r²SCAN predicts that Rh4Zn2GaGe (P4/mmm) has a shear modulus of elasticity of 90.8 GPa, an elastic modulus of 238 GPa, a transverse contraction ratio of 0.31, a mass per unit volume of 10.6 g/cm3, a bulk modulus under hydrostatic loading of 212 GPa and an A^U of 0.01.

r2SCAN+rVV10 predicts that Ba3Sr3As2N2 (P6_3/mmc, No. 194) has a shear modulus of elasticity of 33 GPa and an elastic modulus of 79 GPa.

r²SCAN gives Cu2NiSnO4 (P2/m, No. 10) a shear modulus of elasticity of 50 GPa and an elastic modulus of 134 GPa.

r2SCAN+rVV10 predicts that C16H14CdN2O6 (C2/c, No. 15) has a shear modulus of elasticity of 8.4 GPa, an elastic modulus of 22.3 GPa, a transverse contraction ratio of 0.32, a mass per unit volume of 2.00 g/cm3, a bulk modulus under hydrostatic loading of 17.2 GPa and an A^U of 4.0.

r²SCAN gives La2Ir4GaP3 (P-4m2, No. 115) a shear modulus of elasticity of 67.5 GPa, an elastic modulus of 180 GPa, a transverse contraction ratio of 0.33, a mass per unit volume of 11.6 g/cm3, a bulk modulus under hydrostatic loading of 181 GPa and an A^U of 0.64.

r²SCAN gives Fe6IrPt (P4/mmm, No. 123) a shear modulus of elasticity of 79.3 GPa, an elastic modulus of 211 GPa, a transverse contraction ratio of 0.33, a mass per unit volume of 11.6 g/cm3, a bulk modulus under hydrostatic loading of 208 GPa and an A^U of 1.9.

r²SCAN gives BaPdGa (P2_13, No. 198) a shear modulus of elasticity of 9.5 GPa, an elastic modulus of 26.9 GPa, a transverse contraction ratio of 0.41, a mass per unit volume of 6.36 g/cm3, a bulk modulus under hydrostatic loading of 49.1 GPa and an A^U of 0.02.

r²SCAN predicts that Sm3Co2Ge4 (C2/m, No. 12) has a shear modulus of elasticity of 55.9 GPa, an elastic modulus of 139 GPa, a transverse contraction ratio of 0.25, a mass per unit volume of 8.04 g/cm3, a bulk modulus under hydrostatic loading of 91.5 GPa and an A^U of 0.57.

r²SCAN gives Ti5Si3B (P63/mcm) a shear modulus of elasticity of 121 GPa, an elastic modulus of 291 GPa, a transverse contraction ratio of 0.20, a mass per unit volume of 4.43 g/cm3, a bulk modulus under hydrostatic loading of 160 GPa and an A^U of 0.02.

GGA-PBEsol gives MnFeB2 (I4_1md, No. 109) a shear modulus of elasticity of 186 GPa and an elastic modulus of 461 GPa.

r²SCAN gives ZnTiO3 (P-1) a shear modulus of elasticity of 26.3 GPa, an elastic modulus of 69.6 GPa, a transverse contraction ratio of 0.32, a mass per unit volume of 3.80 g/cm3, a bulk modulus under hydrostatic loading of 57.1 GPa and an A^U of 2.6. In experiments on ZnTiO3 (R-3), the density is 5.16 g/cm³.

r²SCAN predicts that Ba2SmCu3O6 (P4/mmm) has a shear modulus of elasticity of 46.9 GPa, an elastic modulus of 122 GPa, a transverse contraction ratio of 0.31, a mass per unit volume of 6.62 g/cm3, a bulk modulus under hydrostatic loading of 97.8 GPa and an A^U of 1.4.

r2SCAN+rVV10 gives La8Sb5As (I-4, No. 82) a shear modulus of elasticity of 30.0 GPa, an elastic modulus of 77.1 GPa, a transverse contraction ratio of 0.29, a mass per unit volume of 6.75 g/cm3, a bulk modulus under hydrostatic loading of 60.1 GPa and an A^U of 0.31.

r²SCAN predicts that WMo7Re (C2/m, No. 12) has a shear modulus of elasticity of 129 GPa and an elastic modulus of 337 GPa.

r²SCAN gives BaNiCuSi (P-6m2) a shear modulus of elasticity of 29.7 GPa, an elastic modulus of 78.3 GPa, a transverse contraction ratio of 0.32, a mass per unit volume of 5.84 g/cm3, a bulk modulus under hydrostatic loading of 71.0 GPa and an A^U of 3.2.

r²SCAN gives MgAg12Ga3 (P4/mmm, No. 123) a shear modulus of elasticity of 21.6 GPa, an elastic modulus of 60.3 GPa, a transverse contraction ratio of 0.39, a mass per unit volume of 9.29 g/cm3, a bulk modulus under hydrostatic loading of 94.5 GPa and an A^U of 4.5.

r²SCAN gives Fe2CuBe2Al (P4/mmm, No. 123) a shear modulus of elasticity of 81 GPa and an elastic modulus of 204 GPa.

r2SCAN+rVV10 predicts that C6H4BCl3N2Se (C2/m, No. 12) has a shear modulus of elasticity of 4.7 GPa, an elastic modulus of 12.6 GPa, a transverse contraction ratio of 0.33, a mass per unit volume of 2.09 g/cm3, a bulk modulus under hydrostatic loading of 11.8 GPa and an A^U of 7.6.

r2SCAN+U+rVV10 gives Cu2CdO2 (I4_1/amd, No. 141) a shear modulus of elasticity of 12 GPa and an elastic modulus of 35 GPa.

r²SCAN predicts that AlCr(BO3)2 (R-3, No. 148) has a shear modulus of elasticity of 140 GPa and an elastic modulus of 346 GPa.

r²SCAN predicts that Sc3PtCu2 (P-3m1, No. 164) has a shear modulus of elasticity of 44.1 GPa, an elastic modulus of 117 GPa, a transverse contraction ratio of 0.33, a mass per unit volume of 7.36 g/cm3, a bulk modulus under hydrostatic loading of 113 GPa and an A^U of 0.20.

r²SCAN predicts that chalcopyrite MgSiN2 (I-42d) has a shear modulus of elasticity of 107 GPa, an elastic modulus of 269 GPa, a transverse contraction ratio of 0.26, a mass per unit volume of 3.16 g/cm3, a bulk modulus under hydrostatic loading of 187 GPa and an A^U of 2.3. In the lab, MgSiN2 (Pna21) shows a shear modulus of 113 GPa (powder), a Young's modulus of 281 GPa (ceramic), a Poisson's ratio of 0.237 (ceramic), a density of 3140 kg/m³ (ceramic, 300 K) and a bulk modulus of 184 GPa (powder).

r²SCAN gives CaZn10Al2 (Fmmm, No. 69) a shear modulus of elasticity of 54 GPa and an elastic modulus of 133 GPa.

r²SCAN predicts that Ca2Ir2Sn (C2/c, No. 15) has a shear modulus of elasticity of 38.6 GPa, an elastic modulus of 101 GPa, a transverse contraction ratio of 0.31, a mass per unit volume of 8.64 g/cm3, a bulk modulus under hydrostatic loading of 83.6 GPa and an A^U of 0.48.

r2SCAN+rVV10 gives C4H3O2N2I (P2_1, No. 4) a shear modulus of elasticity of 7.1 GPa, an elastic modulus of 18.6 GPa, a transverse contraction ratio of 0.30, a mass per unit volume of 2.66 g/cm3, a bulk modulus under hydrostatic loading of 14.7 GPa and an A^U of 3.3.

r²SCAN gives orthorhombic aluminum tungstate a shear modulus of elasticity of 42.5 GPa, an elastic modulus of 101 GPa, a transverse contraction ratio of 0.19, a mass per unit volume of 5.06 g/cm3, a bulk modulus under hydrostatic loading of 52.3 GPa and an A^U of 0.38. Experimentally, it has a density of 5080 kg/m³.

r²SCAN gives La2ScAu3Ga4 (P-4m2, No. 115) a shear modulus of elasticity of 35.3 GPa, an elastic modulus of 93.8 GPa, a transverse contraction ratio of 0.33, a mass per unit volume of 9.24 g/cm3, a bulk modulus under hydrostatic loading of 92.0 GPa and an A^U of 0.24.

r2SCAN+U gives ZrWO4 (I4_1/amd, No. 141) a shear modulus of elasticity of 143 GPa, an elastic modulus of 366 GPa, a transverse contraction ratio of 0.28, a mass per unit volume of 8.87 g/cm3, a bulk modulus under hydrostatic loading of 279 GPa and an A^U of 0.73.

r²SCAN predicts that Cu2SiSe3 (Cmc2_1, No. 36) has a shear modulus of elasticity of 31.7 GPa, an elastic modulus of 82.8 GPa, a transverse contraction ratio of 0.31, a mass per unit volume of 5.24 g/cm3, a bulk modulus under hydrostatic loading of 71.6 GPa and an A^U of 0.27. When Cu2SiSe3 (β, monoclinic, Cc) is measured, the density is 5.15 g/cm³.

r²SCAN predicts that SrMgAu (P4/nmm, No. 129) has a shear modulus of elasticity of 15.1 GPa, an elastic modulus of 40.5 GPa, a transverse contraction ratio of 0.34, a mass per unit volume of 6.38 g/cm3, a bulk modulus under hydrostatic loading of 42.3 GPa and an A^U of 0.40.

r²SCAN gives titanium monoantimonide (P2_13, No. 198) a shear modulus of elasticity of 58.0 GPa, an elastic modulus of 148 GPa, a transverse contraction ratio of 0.28, a mass per unit volume of 7.18 g/cm3, a bulk modulus under hydrostatic loading of 111 GPa and an A^U of 0.20.

r²SCAN gives MgRuGe (P4/nmm) a shear modulus of elasticity of 53.6 GPa, an elastic modulus of 137 GPa, a transverse contraction ratio of 0.28, a mass per unit volume of 6.36 g/cm3, a bulk modulus under hydrostatic loading of 105 GPa and an A^U of 0.27.